- monoclinic Rb2CaCdBr6 [P21/c]: r2SCAN + SOC valence-band spin splitting 0.00 meV, spin-splitting parameter α of the valence band 0.00 eV Å, conduction-band spin splitting 0.00 meV, k-linear conduction-band spin-splitting coefficient 0.00 eV Å
- trigonal CaMg8B12O3 [P3m1]: DFT-r2SCAN volume per atom 9.9 A^3/atom
- cubic Be3P2 [P213], temperature: 300, bands: hse06, carriers: electrons, doping: 19: phonons at Γ and the response to a field (r2SCAN+rVV10) relative permittivity εr (static, AMSET input) 18.1, polar phonon effective energy ħω_eff 65 meV
- Gd2W4O15 [P-1]: DFT-HSE06 calculated E_gap 5.17 eV
- monoclinic Cu(IO3)2 (001) [P21/m], top layer 2 O, then I, from the bulk band edges: r2SCAN+rVV10 surface electron affinity (EA) 4.80 eV
- palmierite-type Ba3Nb2O8: DFT-r2SCAN conduction-band effective mass parallel to the ab plane 0.48 m_e, electron effective mass me* along the c direction 0.75 m_e
- monoclinic BiTeSe3 [P21/m], at 1.5 GPa: DFT-r2SCAN length of lattice vector a 6.794 Å, cell parameter along the b axis 4.337 Å, lattice constant c 10.46 Å, ρ 6.264 g/cc, mean distance to the closest neighbouring atom 2.724 Å, shortest Se–neighbor distance in the first coordination shell 2.475 Å
- monoclinic KTlCu4Nb2S8 [Pm], -2% biaxial strain in the (100) plane: DFT-r2SCAN (remark: without LO-TO splitting) highest phonon wavenumber at q = 0 (without LO–TO splitting) 449 cm⁻¹
- cubic Ba7Tc8O24 (211) [Pm-3m]: DFT-r2SCAN surface energy per unit area 1.44 J/m^2
- orthorhombic YZn2AlGa [Pma2], 2 + 2 superlattice: DFT-r2SCAN mean nearest-neighbour (NN) distance of aluminum for a coordination number of 4 2.524 Å
- monoclinic C8H4Cl2N2 [C2/c]: r2SCAN+rVV10 shifted to the HSE06 gap long-wavelength index of refraction 1.94, high-frequency dielectric constant ε∞ 3.77, index of refraction at 589 nm 2.04, Δn(λ → ∞) 0.754, Δn at 589 nm 0.901, Abbe number (νd) 12
- Co3Al2B2 [Cmmm]: r2SCAN+DMFT at 600 K with a fixed double counting magnetic-ion character at the poorer band edge in DMFT, set to 0 if gapless or if a wide band determines the gap 0.00 %, mean long-time local moment on cobalt in dynamical mean-field theory 0.16 μ_B
- Cs2HfNiAs2 [P-4m2]: r2SCAN+rVV10 (remark: the magnetic order is undecided) total magnetic moment per atom 0.05 μB per atom
- P63/mmc Na3As (0001) grown on P63mc ZnO (11-20): r2SCAN+rVV10 with HSE06 band edges valence band offset of the film with respect to the substrate 2.32 eV, conduction band offset of the film with respect to the substrate 0.516 eV
- tetragonal CoMnAlO4 [P4122]: r2SCAN+U incompressibility 199 GPa
- Fm-3m LiBr(100) on Fm-3m KF(100): r2SCAN+rVV10 work of separation (WoS) 0.294 J/m^2, minimum interfacial distance 3.02 Å, dipole potential step across the interface 1.45 eV
- P42/ncm AuBr (001)/F-43m InP (100) stack: r2SCAN+rVV10 work of separation (WoS) 0.807 J/m^2, minimum interfacial distance 2.28 Å, dipole potential step across the interface -0.423 eV
- amorphous B0.27C0.23N0.19H0.31 (density 2.721 g/cm³): r2SCAN+rVV10 (remark: a learned potential made the glass; the glass is under strong stress) pressure P 32.7 GPa
- tetragonal CsAlF4 [P4/mmm]: r2SCAN+SOC volume per atom 15.0 A^3/atom [experimental value: CsAlF4 (P-62m): volume 16.12 Å³/atom (diffraction)]
- rhombohedral La3BiS6 [R-3]: r2SCAN and r2SCAN+rVV10 static relative permittivity 17.4
- monoclinic MnB12H12 [C2/m]: r2SCAN+rVV10 E_form -0.20 eV/atom
- 2H-SiC [P63mc]: DFT-PBEsol lowest q = 0 optical phonon frequency ν_opt (minus sign if imaginary) 253.3 cm⁻¹, average electronic part of the relative permittivity 7.144, static refractive index n(0) averaged over directions 2.673, birefringence (ne − no) 0.070 [experimental value: electronic permittivity 6.51 (2H, in the basal plane), refractive index 2.6686 (2H, at 500 nm); SiC (moissanite, P63mc): size of the birefringence 0.043 (synthetic)]
- monoclinic LaTaO4 [P21/c]: DFT-r2SCAN EFG Vzz (La) 31.9 ×10²¹ V/m², La quadrupolar asymmetry parameter ηQ 0.38, magnitude of e²qQ/h at the La site 159 MHz, highest zero-field quadrupole resonance frequency of the La nuclei 33.5 MHz, EFG Vzz (Ta) -34.8 ×10²¹ V/m², Ta quadrupolar asymmetry parameter ηQ 0.15
- triclinic CuCd2(AsO4)2 [P-1]: DFT-r2SCAN conduction-band effective mass 30.00 m_e
- tetragonal SrIrPdSn2 [P4/nmm]: DFT-r2SCAN shear modulus 38.9 GPa, modulus of elasticity in tension 103 GPa, Poisson's ratio (μ) 0.32, ρ 9.18 g/cc, bulk modulus −V(∂P/∂V) 94.8 GPa, universal anisotropy 0.12
- amorphous La2Si2O7, P on Si's site, mean over sites: DFT-r2SCAN (remark: the same calculation in HSE06 failed its lab check; a learned potential made the glass) trap level Et − Ev (+1/0) 4.03 eV, trap level Et − Ev (0/-1) 3.12 eV, trap level Et − Ev (+1/-1) 3.58 eV
- monoclinic LaSbO4 [P21/c]: DFT-r2SCAN average Bader charge of La 2.22 e, average Bader charge of Sb 3.08 e, average Bader charge of O -1.33 e
- rhombohedral Sc2GeS [R-3m]: DFT-PBEsol (ρλ)_avg over directions 26.17 10⁻¹⁶ Ω m², in-plane ρλ product 22.22 10⁻¹⁶ Ω m², out-of-plane (c-axis) ρλ product 40.62 10⁻¹⁶ Ω m², Poisson's ratio (Voigt–Reuss–Hill average) 0.298, polycrystalline longitudinal sound velocity 5.800 km/s, aggregate shear-wave velocity VS 3.112 km/s
- BaLa2ZnO5 [I4/mcm], Li on Zn's site: DD-RSH-CAM trap level Et − Ev (+1/-1) 1.59 eV, trap depth Ec − Et (+1/-1) 4.19 eV
- Ti2NbIn [P4/mmm], (110) surface, 7.1 Å film: DFT-PBEsol N(E) within ~0.2 eV of EF 1.244 states/eV per atom
- rhombohedral SrNi2Cu [R3m]: DFT-r2SCAN magnitude of e²qQ/h at the Cu site 31.0 MHz, highest zero-field quadrupole resonance frequency of the Cu nuclei 15.5 MHz
- reedmergnerite (NaSi3BO8): BLYP, Reuss's bound, as under hydrostatic pressure incompressibility 61 GPa [experimental value: bulk modulus 68.7 GPa (triclinic feldspar, B ordered in T1o, high-pressure powder X-ray diffraction)]